hexagonal Ni3Sn; PBEsol+SOC; Drude plasma frequency: 4.0 eV; RMS Fermi speed: 0.37 ×10⁶ m/s; density of states at the Fermi level for both spins: 0.54 per eV per atom; EPC constant λ: 0.15; λ_tr: 0.16; median phonon energy weighted by α_tr²F(ω)/ω: 19 meV
kotulskite (PdTe); DFT (r2SCAN); Drude plasma frequency: 5.7 eV; RMS Fermi speed: 0.61 ×10⁶ m/s; density of states at the Fermi level for both spins: 0.73 per eV per atom; EPC constant λ: 0.80; λ_tr: 0.89; median phonon energy weighted by α_tr²F(ω)/ω: 10 meV; vs expt.: electron–phonon coupling constant = 0.7 (polycrystal, by McMillan's formula, McMillan formula from Tc and a Debye temperature of 200 K)
NiPtCuGa [Pmmm]; PBEsol+SOC; Drude plasma frequency: 3.7 eV; RMS Fermi speed: 0.48 ×10⁶ m/s; density of states at the Fermi level for both spins: 0.28 per eV per atom; EPC constant λ: 0.15; λ_tr: 0.16; median phonon energy weighted by α_tr²F(ω)/ω: 14 meV
SrRh4As2 [P4_2/mnm]; DFT (r2SCAN); Drude plasma frequency: 3.9 eV; RMS Fermi speed: 0.43 ×10⁶ m/s; density of states at the Fermi level for both spins: 0.52 per eV per atom; EPC constant λ: 0.34; λ_tr: 0.32; median phonon energy weighted by α_tr²F(ω)/ω: 16 meV
Ti4NiZn [P4/mmm]; DFT (r2SCAN); Drude plasma frequency: 3.3 eV; RMS Fermi speed: 0.31 ×10⁶ m/s; density of states at the Fermi level for both spins: 0.68 per eV per atom; EPC constant λ: 0.44; λ_tr: 0.46; median phonon energy weighted by α_tr²F(ω)/ω: 15 meV
Co5Ir [Amm2]; DFT (PBEsol); spin-resolved plasma frequency (majority channel): 3.6 eV; density of states at the Fermi energy in the majority spin channel: 0.51 per eV per atom; EPC constant λ (majority spin): 0.35; electron–phonon transport coupling constant λ_tr for majority-spin carriers: 0.40; plasma frequency of the minority-spin carriers: 3.6 eV; N(E_F) for minority spin: 0.63 per eV per atom
SrAl4 [I4/mmm]; DFT (r2SCAN); Drude plasma frequency: 4.4 eV; RMS Fermi speed: 0.83 ×10⁶ m/s; ħω_ln: 15 meV; root-mean-square phonon energy ħω_2 weighted by electron–phonon coupling: 22 meV; λ⟨ω²⟩: 170 meV²; phonon energy at 50% of the integrated e-ph coupling strength λ: 15 meV
SrPd2Si2 [I4/mmm]; DFT (r2SCAN); Drude plasma frequency: 5.4 eV; RMS Fermi speed: 0.62 ×10⁶ m/s; density of states at the Fermi level for both spins: 0.54 per eV per atom; EPC constant λ: 0.57; λ_tr: 0.61; median phonon energy weighted by α_tr²F(ω)/ω: 12 meV
Ni5Pt [Cmmm]; DFT (PBEsol); spin-resolved plasma frequency (majority channel): 4.3 eV; density of states at the Fermi energy in the majority spin channel: 0.18 per eV per atom; EPC constant λ (majority spin): 0.076; electron–phonon transport coupling constant λ_tr for majority-spin carriers: 0.07; plasma frequency of the minority-spin carriers: 4.1 eV; N(E_F) for minority spin: 1.45 per eV per atom
Sc3AlO [Cmcm]; DFT (r2SCAN); ħω_p,a: 4.9 eV; plasma energy ħω_p in the b direction: 1.6 eV; c-axis plasma frequency: 2.5 eV
Ti4GeC3 [P63/mmc]; DFT (r2SCAN); Drude plasma frequency: 3.8 eV; RMS Fermi speed: 0.46 ×10⁶ m/s; density of states at the Fermi level for both spins: 0.32 per eV per atom; EPC constant λ: 0.30; λ_tr: 0.34; median phonon energy weighted by α_tr²F(ω)/ω: 33 meV
ThCr2Si2-type BaRh2As2; DFT (r2SCAN); Drude plasma frequency: 4.1 eV; RMS Fermi speed: 0.47 ×10⁶ m/s; ħω_ln: 13 meV; root-mean-square phonon energy ħω_2 weighted by electron–phonon coupling: 16 meV; λ⟨ω²⟩: 130 meV²; phonon energy at 50% of the integrated e-ph coupling strength λ: 14 meV
Ba4Nb3O10 [I4/mmm]; DFT (r2SCAN); ħω_p,a: 4.1 eV; c-axis plasma frequency: 1.5 eV
HfAg [P4/nmm]; DFT (r2SCAN); Drude plasma frequency: 4.4 eV; RMS Fermi speed: 0.52 ×10⁶ m/s; density of states at the Fermi level for both spins: 0.53 per eV per atom; EPC constant λ: 0.27; λ_tr: 0.29; median phonon energy weighted by α_tr²F(ω)/ω: 12 meV
TiSb2 [I4/mcm]; DFT (r2SCAN); ħω_p,a: 1.5 eV; c-axis plasma frequency: 1.7 eV
Ta4NbW [P4/mmm]; PBEsol+SOC; Drude plasma frequency: 7.1 eV; RMS Fermi speed: 0.55 ×10⁶ m/s; ħω_ln: 14 meV; root-mean-square phonon energy ħω_2 weighted by electron–phonon coupling: 16 meV; λ⟨ω²⟩: 180 meV²; phonon energy at 50% of the integrated e-ph coupling strength λ: 15 meV